DFT results

Within r2SCAN meta-GGA, YAgAuAl (F-43m, no. 216) is found to have an energy of formation of -0.6 eV/atom.

Pd(SeO3)2 (P2_1/c, no. 14) was studied in r2SCAN+rVV10, where its energy of formation equals -0.7 eV/atom.

Within r2SCAN+D4, K4Nb6O17 (Pna21) is found to have an energy of formation of -2.8 eV/atom.

Cd2Hg2SSe3 (P3m1, no. 156) was studied in PET-MAD-S 1.6 (machine-learned potential), where its energy of formation equals -0.5 eV/atom.

half-Heusler TiNiSb was studied in vdW-DF3-opt2, where its energy of formation equals -0.5 eV/atom.

Ba3AlN3 (P6_3/m, no. 176) was studied in r2SCAN meta-GGA, where its energy of formation equals -0.9 eV/atom.

CrMnO2F2 (Cmmm, no. 65) was studied in r2SCAN+rVV10, where its energy of formation equals -2.6 eV/atom.

Within r2SCAN meta-GGA, LaCo4B (P6/mmm, no. 191) is found to have an energy of formation of -0.1 eV/atom.

YGa (Cmcm, no. 63) was studied in RPBE, where its energy of formation equals -0.7 eV/atom. In experiments on it, the formation enthalpy is -140 kJ/mol (powder, high-temperature direct synthesis calorimetry).

Within r2SCAN meta-GGA, α-Mg2C3 is found to have an energy of formation of 0.1 eV/atom. In the lab, Mg2C3 (Pnnm) shows a formation enthalpy of 79.5 kJ/mol (298 K).

ZnGa4As4S (R3m, no. 160) was studied in GAM, where its energy of formation equals -0.4 eV/atom.

Na2AlF5 (Cmcm, no. 63) was studied in r2SCAN meta-GGA, where its energy of formation equals -3.4 eV/atom.